Simulation summary

Compound; Space group; Case; measured; Functional; Remark; Result
Y2AgZn3Ga4; P-4m2; -; -; r2SCAN; -; "real part of the relative permittivity at 633 nm -3.2; dielectric loss factor ε″ at 633 nm wavelength 23"
CdP2; I4122; at 600 K; -; r2SCAN; -; "phonon frequency at which cumulative κ_lat reaches 50% of the total 36 cm-1; phonon frequency at which cumulative κ_lat reaches 90% of the total 113 cm-1"
YPd₇Ge₂; I4/mmm; -; -; r2SCAN; -; "Im ε_inter at ħω = 0.5 eV 54; Im ε_inter at ħω = 0.75 eV 34; Im ε_inter at ħω = 1 eV 18; Im ε_inter at ħω = 1.25 eV 15; Im ε_inter at ħω = 1.5 eV 20; Im ε_inter at ħω = 2 eV 24"
MgInCrO₄; P4₁22; at 300 K; -; r2SCAN+U; -; "50% thermal conductivity accumulation frequency at 100 nm grain size 84 cm-1; 90% thermal conductivity accumulation frequency at 100 nm grain size 221 cm-1"
CaScP; I4/mmm; -; -; r2SCAN; -; "wavelength at the reflectance minimum 570 nm; reflectivity at the dip 21 %"
ZnGaON; Pca2₁; nitrogen antisite on the oxygen site; -; r2SCAN with HSE06 band edges; -; "ZPL (e⁻ capture at q = 0) 1.62 eV; Franck–Condon shift for electron capture at charge 0 0.32 eV; average phonon energy ⟨ħω⟩ for electron trapping at a defect of charge 0 61 meV; peak photon energy emitted if electron capture by the 0 charge state is radiative 1.30 eV"
Sr₂ZnBiN; P2₁/m; (1 0 0) facet, terminated by N over 2 Sr; -; r2SCAN+rVV10; -; surface energy σ 0.7 J m⁻²
Cs2Cu2TiSe4; P42/mcm; at 300 K; -; r2SCAN+rVV10; -; "a-axis κph within one 100 nm crystallite 1.6 W/m·K; b-axis lattice thermal conductivity of a single 100 nm grain 1.6 W/m·K; c-axis lattice thermal conductivity of a single 100 nm grain 1.0 W/m·K"
CdGaSbTe; Pca2₁; -; -; r2SCAN+rVV10; -; average volume per atom 31 Å3/atom
α-Sr2VO4; I4/mmm; +0.8% biaxial strain in the (100) plane; -; PBEsol; -; minimum optical phonon frequency ω_min at the Γ point (imaginary modes negative) 120.8 cm-1
Mn₃B₄; Immm; at 8 GPa; -; PBEsol; -; magnetic moment 0.6 μ_B/atom
AlAsSiSe; P3m1; +2% uniaxial strain along [11-20]; -; HISS+SOC; -; computed energy gap 1.7 eV
Mg₃Hf₅B₈; P3̄m1; -; -; r2SCAN; -; "shear strain γ at the maximum of the stress–strain curve 5 %; τ_ideal on (001) along [100] 2.1 GPa"
K₃Rh(C₂O₄)₂Cl₂·4H₂O; C2/m; -; -; r2SCAN; -; electron effective mass me* along the c direction 2.9 m0
AlSiPS; P3m1; -; -; r2SCAN+rVV10; -; "shear modulus G 22.7 GPa; Young's modulus E 56.5 GPa; Poisson ratio (ν) 0.25; calculated density 2.29 g/cc; bulk modulus B 25.8 GPa; universal anisotropic index 8.5"
KMnBr4; P-1; -; -; r2SCAN+U+rVV10; -; ΔE to next VB (same spin) 0.06 eV
CuAl₂(101) [I4/mcm] grown on ScN(100) [Fm3̄m]; -; -; -; r2SCAN+rVV10; this method failed a lab check: work of separation; work of separation per unit area 1.64 J m⁻²
RuGe4P4; P1; -; -; r2SCAN; without LO-TO splitting; highest optical phonon frequency at Γ 419 cm-1
CuTaO₃F; P1̄; -; -; r2SCAN; -; ΔE to next VB (same spin) 0.07 eV
Ti4InPbN2; P-6m2; -3.6% biaxial strain in the (0001) plane, other dimensions held; -; revTPSS; -; computed energy gap 0.0 eV
Ti3Mo3B4; Amm2; -; -; Meep, on r2SCAN; -; "dense-line contrast of the mask 93.6 %; reticle-induced offset in best focus between two pitches 6.9 nm"
Ag3InAl2Se6; I-4; Al vacancy, site 2d at 0 0.5 0.75; -; HSE06; -; "(3+/2+) defect level above the top of the valence band 0.00 eV; (3+/2+) defect level below the bottom of the conduction band 1.81 eV"
CsAu2As; Cmcm; -; -; r2SCAN+rVV10; -; "me* along a 0.084 m0; electron effective mass me* along the c direction 0.53 m0; effective mass of electrons along the crystallographic b axis 1.4 m0"
LaLuCu₂O₂Se₂; P4mm; +2% biaxial strain in the (100) plane, other dimensions held; -; PBEsol; doubtful; "relative permittivity εr (electronic contribution, averaged over directions) 8.652; isotropically averaged refractive index n(λ → ∞) 2.941"
K₂LiAlH₆; R3̄m; barium-for-potassium substitution, site 6c at 0 0 0.13, in equilibrium with the phases into which the crystal would decompose; -; r2SCAN with HSE06 band edges; -; ΔHf (EF = E_VBM + Eg/2) -0.21 eV
chalcopyrite CuAlS₂; I4̄2d; on the r2SCAN structure; band gap 3.46 eV; HSE06; -; computed minimum direct band gap 3.16 eV
RbGdSe₂; R3̄m; (0001) facet, terminated by half a layer of Rb over Se, from the bulk band edges; -; r2SCAN+rVV10; -; conduction band minimum below the vacuum level -0.4 eV
KZn(CO₃)F; P6̄c2; at 300 K; -; r2SCAN; -; median vg (heat carriers) 2.4 km/s
LiVTe2; P63/mmc; +2% biaxial strain in the (0001) plane; -; r2SCAN; -; minimum optical phonon frequency ω_min at the Γ point (imaginary modes negative) 36.68 cm-1
Al₅GaNP₃As₂; Pm; -; -; PET-OMAD-S (machine-learned potential); -; average volume per atom 19 Å3/atom
Rb2HgGeSe4; I-4; -; -; PBEsol; -; orientationally averaged effective hole mass (harmonic average) 0.622 m0
Fm-3m Ag(100) on I-42d AgGaS2(101); -; -; -; r2SCAN+rVV10 with HSE06 band edges; this method failed a lab check: a barrier's change between two metals on one substrate; "electron injection barrier 0.966 eV; hole injection barrier 1.31 eV"